According to PET-OMAD-S (machine-learned potential), calcium magnesium metasilicate (R-3) has a Hill-averaged shear modulus GH of 88.41 GPa, a VRH Young's modulus of 218.8 GPa, a second-order elastic constant C11 of 360.9 GPa, a second-order elastic constant C12 of 90.09 GPa, a second-order elastic constant C13 of 38.00 GPa and a second-order elastic constant C33 of 236.3 GPa. Measurements on CaMgSi2O6 (diopside, C2/c) find a Young's modulus of 170 GPa (sintered bioceramic). Measurements on CaMgSi2O6 (pyroxene, C2/c) find a shear modulus of 67 GPa (300 K).
According to DFT (PBEsol), LuTl3 (Pm-3m) has a Hill-averaged shear modulus GH of 16.78 GPa, a VRH Young's modulus of 45.80 GPa, a second-order elastic constant C11 of 71.81 GPa, a second-order elastic constant C12 of 48.75 GPa, a second-order elastic constant C44 of 21.58 GPa and a Poisson's ratio (Voigt–Reuss–Hill average) of 0.365.
At the PET-OMat-S+D3(BJ) (machine-learned potential) level, In2GaN3 (Immm) shows a Hill-averaged shear modulus GH of 104.6 GPa, a VRH Young's modulus of 262.8 GPa, a Poisson's ratio (Voigt–Reuss–Hill average) of 0.256, a longitudinal wave velocity of the polycrystalline aggregate of 6.294 km/s, a polycrystalline shear wave velocity of 3.606 km/s and a θD from elastic constants of 524.8 K.
At the PET-OMAD-S (machine-learned potential) level, rock-salt NaF (Fm-3m) shows a Hill-averaged shear modulus GH of 31.29 GPa, a VRH Young's modulus of 76.53 GPa, a second-order elastic constant C11 of 97.92 GPa, a second-order elastic constant C12 of 20.10 GPa, a second-order elastic constant C44 of 27.04 GPa and a Poisson's ratio (Voigt–Reuss–Hill average) of 0.223. As measured, NaF (Fm-3m) has a shear modulus of 31 GPa (rocksalt), a Young's modulus of 76 GPa, a C11 of 97 GPa (295 K), a C12 of 24.4 GPa (rock-salt), a C44 of 28 GPa (300 K) and a Poisson's ratio of 0.24 (single crystal, 300 K, isotropic average of handbook single-crystal elastic constants).
At the PET-OMAD-S (machine-learned potential) level, KNbO2 (P63/mmc) shows a Hill-averaged shear modulus GH of 88.06 GPa, a VRH Young's modulus of 219.1 GPa, a second-order elastic constant C11 of 295.5 GPa, a second-order elastic constant C12 of 105.1 GPa, a second-order elastic constant C13 of 50.18 GPa and a second-order elastic constant C33 of 286.2 GPa.
At the DFT (PBEsol) level, C15 LaRh2 (Fd-3m) shows a Hill-averaged shear modulus GH of 51.03 GPa, a VRH Young's modulus of 137.9 GPa, a second-order elastic constant C11 of 198.4 GPa, a second-order elastic constant C12 of 132.3 GPa, a second-order elastic constant C44 of 68.30 GPa and an orientationally averaged unscreened plasma frequency of 3.612 eV.
According to DFT (PBEsol), Al3BN2P2 (P-4m2) (under uniaxial strain of +0.8% in the [001] direction) has a Hill-averaged shear modulus GH of 93.08 GPa, a VRH Young's modulus of 231.5 GPa, a second-order elastic constant C11 of 302.0 GPa, a second-order elastic constant C12 of 42.38 GPa and a second-order elastic constant C13 of 112.2 GPa.
According to PET-OMAD-S (machine-learned potential), B2 TiRu has a Hill-averaged shear modulus GH of 103.1 GPa, a VRH Young's modulus of 265.0 GPa, a second-order elastic constant C11 of 396.4 GPa, a second-order elastic constant C12 of 110.9 GPa, a second-order elastic constant C44 of 82.68 GPa and a Poisson's ratio (Voigt–Reuss–Hill average) of 0.286.